According to r2SCAN+rVV10, SnSbTe (space group P-3m1) has a bulk modulus B of 48 GPa.

According to r²SCAN, Ti3NbAu2C2 (space group P3m1) has a bulk modulus B of 179 GPa.

At the GGA-PBEsol level, Li2MgCdAs2 (space group P-4m2) shows a bulk modulus B of 51 GPa.

According to r2SCAN+rVV10, Sb4Te2S (space group R-3m) has a bulk modulus B of 31 GPa.

According to r2SCAN+rVV10, Ca3Y3ScSe8 (space group R-3m) has a bulk modulus B of 60 GPa.

At the r²SCAN level, Fr2AgInF6 (space group Fm-3m) shows a bulk modulus B of 47 GPa.

According to GGA-PBEsol, MgMoPd6 (space group P4/mmm) has a bulk modulus B of 187 GPa.

According to r2SCAN+rVV10, RbAgMoS4 (space group I-4) has a bulk modulus B of 21 GPa.

At the MACE-MPA-0 (machine-learned potential) level, Y2AgSi (space group Amm2) shows a bulk modulus B of 65 GPa.

According to r2SCAN+rVV10, AgBSe2 (space group P21) has a bulk modulus B of 27 GPa.

According to GGA-PBEsol, K2CdO2 (space group I4/mmm) has a bulk modulus B of 33 GPa.

According to GGA-PBEsol, InGaTe5 (space group I-4) has a bulk modulus B of 21 GPa.

At the r²SCAN level, La3Ga4Al2 (space group C2/m) shows a bulk modulus B of 70 GPa.

According to r²SCAN, Mg2Zr3N5 (space group C2/m) has a bulk modulus B of 217 GPa.

At the r²SCAN level, Li6Mg2ZnSi3Te12 (space group I-4) shows a bulk modulus B of 28 GPa.

According to r²SCAN, CdSb2O6 (space group P-31m) has a bulk modulus B of 128 GPa.

According to r²SCAN, CuMoO4 (space group P-1) has a bulk modulus B of 74 GPa. Experimentally, it has a bulk modulus of 62 GPa (α, third-order Birch-Murnaghan fit, B' = 5.1, high-pressure powder XRD).

At the r²SCAN level, Tm2CdIn5 (space group P4/mmm) shows a bulk modulus B of 64 GPa.

At the r²SCAN level, VMoNi4 (space group C2/m) shows a bulk modulus B of 246 GPa.

At the r²SCAN level, TaNb7Mn16Sn8 (space group I4mm) shows a bulk modulus B of 101 GPa.

According to PET-OMat-S (machine-learned potential), AuSn4Sb (space group R-3m) has a bulk modulus B of 41 GPa.

At the r²SCAN level, Sc2PdCuGa4 (space group Amm2) shows a bulk modulus B of 113 GPa.

At the r²SCAN level, Ti4Ru3Ir (space group Pmmm) shows a bulk modulus B of 235 GPa.

According to r2SCAN+U, spinel MnFe2O4 (space group Fd-3m) has a bulk modulus B of 172 GPa. Experimentally, it has a bulk modulus of 185 GPa (spinel).

At the r²SCAN level, Ba3Zn4Ge2 (space group C2/m) shows a bulk modulus B of 40 GPa.

According to GGA-PBEsol, EuTiO3 (space group Pm-3m) has a bulk modulus B of 194 GPa. When EuTiO3 (Pm-3m) is measured, the bulk modulus is 180.9 GPa (cubic perovskite, powder, 300 K, high-pressure x-ray diffraction).

According to r²SCAN, Sc2Hf2C3 (space group C2/m) has a bulk modulus B of 153 GPa.

According to GGA-PBEsol, HgZn2SSe2 (space group Imm2) has a bulk modulus B of 64 GPa.

At the r²SCAN level, LaSc2S3 (space group P-3m1) shows a bulk modulus B of 96 GPa.

At the r²SCAN level, Gd3SbO3 (space group C2/m) shows a bulk modulus B of 101 GPa.

According to r²SCAN, Y10Al3Bi3 (space group P-62m) has a bulk modulus B of 61 GPa.

At the GGA-PBEsol level, RhPd2In6 (space group P-3m1) shows a bulk modulus B of 97 GPa.